PET-OMat-S+D3(BJ) (machine-learned potential) run on NaCl (sodium chloride) in R3m, ε_biax = -1.5% in the (11-20) plane finished: cell volume per atom = 28.6 Å^3/atom [measured: unstrained NaCl (Fm-3m): volume 22.42 Å³/atom (295 K, diffraction)]
r2SCAN run on CoInTiS3 in P21/m finished: cell volume per atom = 20.5 Å^3/atom
r²SCAN+U run on BaMnPuO6 in P-31c finished: cell volume per atom = 15.6 Å^3/atom
r²SCAN+rVV10 run on PbCO3 (lead carbonate) in Pmmn finished: cell volume per atom = 12.0 Å^3/atom [measured: PbCO3 (Pnma): volume 13.50 Å³/atom (diffraction)]
MACE-MPA-0 (machine-learned potential) run on V3Cu2 in I4/mmm, at 4 GPa finished: cell volume per atom = 12.5 Å^3/atom
r2SCAN run on Zr3RuCu in Cmcm finished: cell volume per atom = 18.5 Å^3/atom
r2SCAN run on Zr4GaSi in I422 finished: cell volume per atom = 19.9 Å^3/atom
r²SCAN+rVV10 run on Cs4CuSb2Cl12 in C2/m finished: cell volume per atom = 29.7 Å^3/atom
vdW-DF3-opt1 run on CsRb2K3TeS2Se3 in P1 finished: cell volume per atom = 36.0 Å^3/atom
HSE06 run on CrMoSi4C6 in P3m1 finished: cell volume per atom = 10.9 Å^3/atom
r2SCAN run on Y5Co2Au in I4/mcm finished: cell volume per atom = 23.9 Å^3/atom
r²SCAN+rVV10 run on CsCuTeS7 in P-1 finished: cell volume per atom = 28.4 Å^3/atom
r2SCAN run on Au3GaSn in C2/m finished: cell volume per atom = 20.2 Å^3/atom
PBEsol run on KCuCl2 in I-42d, ε_biax = -1.5% in the (001) plane finished: cell volume per atom = 23.3 Å^3/atom
r2SCAN run on LaYMgAg in F-43m finished: cell volume per atom = 27.7 Å^3/atom
HSEsol run on CdZnP4 in Pna21 finished: cell volume per atom = 21.2 Å^3/atom
LDA run on C40 VSi2 in P6422 finished: cell volume per atom = 12.3 Å^3/atom [measured: volume 12.82 Å³/atom (diffraction)]
r²SCAN+rVV10 run on Ca4ZrN4 in P-1 finished: cell volume per atom = 16.8 Å^3/atom
r2SCAN run on Sc3ZrO in P4/mmm finished: cell volume per atom = 18.9 Å^3/atom
r2SCAN run on barite-type barium tetrafluoroberyllate finished: cell volume per atom = 13.7 Å^3/atom [measured: volume 13.59 Å³/atom (diffraction)]
GFN1-xTB (tight binding) run on wurtzite GaP in P63mc, +1.2% biaxial strain in the (10-10) plane finished: cell volume per atom = 22.9 Å^3/atom [measured: unstrained GaP (F-43m): volume 20.24 Å³/atom (diffraction)]
HSE06 run on MnS (manganese sulfide) in Cmc21 finished: cell volume per atom = 22.2 Å^3/atom [measured: MnS (F-43m): volume 21.95 Å³/atom (diffraction)]
r2SCAN run on PbHgF4 in I4/mcm finished: cell volume per atom = 15.9 Å^3/atom
HSE06 run on V2Ta3 in R-3m finished: cell volume per atom = 16.2 Å^3/atom